Simulation summary

fluorite-type lutetium dihydride, P = 8 GPa; LDA; V/N: 9.3 Å³ per atom [measured: LuH2 (Fm-3m) at ambient pressure: volume = 10.62 Å³/atom (diffraction)]
antiperovskite Ca3GeN; PBEsol; V/N: 21.5 Å³ per atom [measured: volume = 21.53 Å³/atom (diffraction)]
BiSb3Se6, atomically thin sheet; rev-vdW-DF2; ionization potential: 5.75 eV
SrBrI, sheet; PBEsol; lowest optical-branch frequency at the BZ center (negative for an imaginary mode): 78.58 1/cm
BaPt5Ge3 [Cmcm]; r2SCAN; E_form: -0.68 eV per atom
Sr2MgO2F2 [I4/mmm]; r2SCAN; pressure derivative of the average refractive index (dn/dP): 1.05 10⁻³ per GPa; stress-optical constant C_max: 2.75 per TPa; maximum M2 (longitudinal acoustic mode): 0.31 10⁻¹⁵ s³/kg; maximum n⁷p²/(ρv) for Brillouin scattering: 24.2 10⁻⁹ m² s/kg
Pb2Bi2O4S [Cmmm]; rev-vdW-DF2; calculated density: 7.84 g/cm^3; signed distance to the hull of all other phases (positive above): 109 meV per atom
delafossite silver indium oxide [R-3m], biaxially strained by +0.5% in the (0001) plane; CHGNet 0.3.0 (machine-learned potential); strain energy Es: 0.380 meV per atom; average of the two in-plane principal stresses (tension taken as positive): 0.779 GPa
MgIr3 intermetallic [I4/mmm]; r2SCAN; calculated density: 17.33 g/cm^3; cohesive energy per atom: 5.96 eV per atom; Fermi-level density of states: 0.535 per eV per atom
ordered Cd0.5Hg0.5I2 [P-4m2], Te incorporated on the I sublattice (next to 2 Cd), doped with 25% tellurium; r²SCAN+D3(BJ) (remark: doubtful); net spin magnetisation per cell: 0.333 μB; maximum local spin moment: 0.185 μB
BiSbSeTe2 [R3m], atomically thin sheet, 1-layer slab; LDA (remark: doubtful); surface ionization potential: 5.76 eV
rock-salt YbSe [Fm-3m]; PBEsol; average linear CTE at 300 K from full quasi-harmonic PBEsol calculations: 15.9 10⁻⁶/K; fraction of the positive thermal expansion canceled by negative-Grüneisen modes at 300 K (PBEsol): 0.0 %
half-Heusler LiCdSb; HSE06, of the electrons alone, at long wavelengths; n_max − n_min: 0.000; index of refraction: 3.880
Ba4Cl5F3 [Pm]; SevenNet-0 (machine-learned potential); largest normal-mode wavenumber at the simulation cell's Brillouin-zone center: 257.3 1/cm
SbSBr [Pnma]; HSE06; calculated energy band gap: 2.41 eV [measured: band gap = 2.2 eV (single crystal, photoconductivity spectrum)]
Be3WN4 [Pmn21], temperature: 300; r2SCAN; highest principal lattice thermal conductivity (LTC) at 300 K from an r2SCAN phonon BTE calculation: 32.10 W/m·K; isotope-pure κph at T = 300 K, averaged over directions (BTE, r2SCAN): 30.59 W/m·K; four-phonon scattering rate of heat-carrying phonons normalized to their total rate at 300 K (Boltzmann equation, r2SCAN functional): 3 %; mean free path above which phonons carry half of the heat at 300 K (Boltzmann transport, r²SCAN): 131.0 nm
TlAuS2 [P2/c]; HSE06; calculated direct gap Eg^dir: 1.47 eV
Ti3Te4 (titanium telluride) [P6_3/m]; r²SCAN+rVV10; calculated energy band gap: 0.00 eV
CdNi4Mn7F24 (cadmium nickel manganese fluoride) [P2]; r²SCAN+U; calculated direct gap Eg^dir: 3.18 eV
tetragonal palladium(II) fluoride; r2SCAN; calculated density: 5.69 g/cm^3; signed distance to the hull of all other phases (positive above): -104 meV per atom; cohesive energy per atom: 3.36 eV per atom [measured: density = 5.8 g/cm³ (tetragonal); PdF2 (phase not stated): cohesive energy = 3.46 eV per atom (heats of formation)]
Sc3RhC4 (scandium rhodium carbide) [C2/m]; PBE; net magnetization: 0.00 μB/atom
Mn3BeAlSi4 (manganese beryllium aluminum silicide) [Fdd2]; PBE; calculated energy band gap: 0.63 eV
Sb2S3 [R-3m], sheet, 3 layers; HSE06@PBE; calculated direct gap Eg,dir: 0.723 eV [measured: bulk Sb2S3 (Pnma): smallest direct gap = 1.72 eV (single crystal, direct, optical absorption)]
K2TlSbS3 [P2_13]; PBEsol; calculated energy band gap: 2.11 eV
Tl2AgVCl6 [C2/m]; r²SCAN+U; V/N: 28.0 Å³ per atom
K4Si3B3O12Cl [P-43n]; r²SCAN+rVV10; V/N: 13.9 Å³ per atom
ThCr2Si2-type BaRh2As2; linear response in PBEsol; EPC constant λ: 0.47
Ni6GaTe2 [I4mm]; linear response in PBEsol; EPC constant λ: 0.21
Ca4Bi2Te3Br2 [R-3m]; optB86b-vdW; V/N: 33.4 Å³ per atom
PbTiO3 (PTO) [P4mm], biaxially strained by +1.5% in the (001) plane; PW91; calculated direct gap Eg,dir: 1.926 eV
Ti3Cu intermetallic [Pm-3m]; PBE; calculated density: 5.47 g/cm^3; signed distance to the hull of all other phases (positive above): 108 meV per atom; cohesive energy per atom: 4.83 eV per atom; Fermi-level density of states: 2.08 per eV per atom
BaPbZr2O6 (barium lead zirconium oxide) [Pm]; MACE-MPA-0 (machine-learned potential); lowest optical-branch frequency at the BZ center (negative for an imaginary mode): -27.04 1/cm